| Element | First electron affinity (eV) |
|---|---|
| carbon | 1.26 |
| lithium | 0.62 |
| vanadium | 0.53 |
| calcium | 0.025 |
| nickel | 1.16 |
| yttrium | 0.31 |
| molybdenum | 0.75 |
| thallium | 0.32 |
| gallium | 0.30 |